DFT results

When Ruddlesden–Popper Li2SrNb2O7 (I4/mmm) is calculated with GW (G0W0@PBE), the calculated smallest valence-to-conduction band gap at the same k-point is 3.486 eV.
As measured, unstrained YN (Fm-3m) has a smallest direct gap of 1.45 eV (powder, optical absorption edge). When B1 YN ([001] axis strained uniaxially by +1.5%) is calculated with QSGW, the calculated smallest valence-to-conduction band gap at the same k-point is 1.857 eV.
We ran DFT-HSE06 on Fr2TlInI6 (Fm-3m) (keeping the Fr2TlInBr6 lattice) and found that its calculated smallest valence-to-conduction band gap at the same k-point is 1.888 eV.
We ran HISS+SOC on ScBiO3 (Cc) ((100) plane strained biaxially by +1.5%) and found that its calculated smallest valence-to-conduction band gap at the same k-point is 4.226 eV.
We ran optB88-vdW on Sr2ZrSnO6 (C2/m) and found that its calculated smallest valence-to-conduction band gap at the same k-point is 4.091 eV.
When delafossite LaCuO2 (R-3m) (-2.4% biaxial strain in the (0001) plane) is calculated with DD-r2SCANH, the calculated smallest valence-to-conduction band gap at the same k-point is 4.938 eV.
We ran HSE06+D3(BJ) on C4Cl3CoO4Ge (R3) (keeping the C4Cl3CoO4Si lattice) and found that its calculated smallest valence-to-conduction band gap at the same k-point is 4.678 eV, its Hill shear modulus is 3.93 GPa, its VRH-averaged elastic modulus E is 10.33 GPa, its elastic modulus C11 is 15.15 GPa, its elastic modulus C12 is 8.24 GPa and its elastic modulus C13 is 2.97 GPa.
When the Rb2KAt3 (11-20) surface (P-3m1) (10.4 Å thick film) is calculated with DFT-HSE06, the calculated smallest valence-to-conduction band gap at the same k-point is 3.655 eV.
We ran DFT-r2SCAN on Sc3InGaN5 (Imm2) (-4.5% biaxial strain in the (001) plane, other dimensions held) and found that its calculated smallest valence-to-conduction band gap at the same k-point is 1.213 eV.
In the lab, unstrained ZnSiP2 (I-42d) shows a smallest direct gap of 3.03 eV (80 K, thermoreflection). When ZnSiP2 (Aem2) (keeping the ZnGeP2 lattice) is calculated with DFT-HSE06, the calculated smallest valence-to-conduction band gap at the same k-point is 1.039 eV.
When NaAuSe (Cmme) is calculated with DFT-HSE06, the calculated smallest valence-to-conduction band gap at the same k-point is 3.285 eV.
Measurements on unstrained SiC (cubic, F-43m) find a smallest direct gap of 6.0 eV (300 K). We ran DFT-r2SCAN on 15R-SiC (R3m) ((11-20) plane strained biaxially by -0.8%) and found that its calculated smallest valence-to-conduction band gap at the same k-point is 3.672 eV.
In the lab, LaAlO3 (R-3c) shows a band gap of 5.6 eV (single crystal, optical measurement). When rhombohedral LaAlO3 is calculated with DFT-HSE06, the calculated smallest valence-to-conduction band gap at the same k-point is 5.547 eV.
When Mg2STe (I-42d) is calculated with DFT-HSE06, the calculated smallest valence-to-conduction band gap at the same k-point is 3.353 eV and the hole effective mass (harmonic mean over directions) is 0.850 m_e.
When Sc2STe2 (R-3m) ((0001) plane strained biaxially by -0.8%) is calculated with DFT-HSE06 (remark: doubtful), the calculated smallest valence-to-conduction band gap at the same k-point is 1.430 eV.
Experiment gives Al0.5In0.5N (alloy, wurtzite, P63mc) an optical gap of 2.56 eV (film, sputtered on sapphire, degenerate n-type 10^20-10^21 cm-3, Burstein-Moss shifted). When InAlN2 (P3m1) (at 7.5 GPa) is calculated with DFT-HSE06, the calculated smallest valence-to-conduction band gap at the same k-point is 2.309 eV.
When W2MoS2Se2Te2 (P3m1) (-1.5% biaxial strain in the (0001) plane) is calculated with r2SCAN+D3(BJ) (remark: doubtful: the gap is so narrow that the bands may be crossed or inverted), the calculated smallest valence-to-conduction band gap at the same k-point is 0.452 eV.
We ran MGGAC on CO2 (P4_2/mnm) (at 2 GPa) and found that its calculated smallest valence-to-conduction band gap at the same k-point is 8.452 eV.
We ran MVS on In3AlSb4 (I-42m) and found that its calculated smallest valence-to-conduction band gap at the same k-point is 1.783 eV.
We ran DFT-HSE06 on CdPb2S3 (Immm) ((001) plane strained biaxially by +1.6%) and found that its calculated smallest valence-to-conduction band gap at the same k-point is 1.751 eV.
We ran mBEEF on KAlSeTe (I212121) (+1.2% uniaxial strain along [010]) and found that its calculated smallest valence-to-conduction band gap at the same k-point is 3.361 eV.
We ran DD-RSH-CAM on Al4P3Sb (P-4m2) and found that its calculated smallest valence-to-conduction band gap at the same k-point is 1.527 eV.
When KGeAs (R3m) is calculated with DFT-HSE06, the calculated smallest valence-to-conduction band gap at the same k-point is 1.027 eV.
When ZnGaF5 (Immm) is calculated with DFT-HSE06, the calculated smallest valence-to-conduction band gap at the same k-point is 6.723 eV.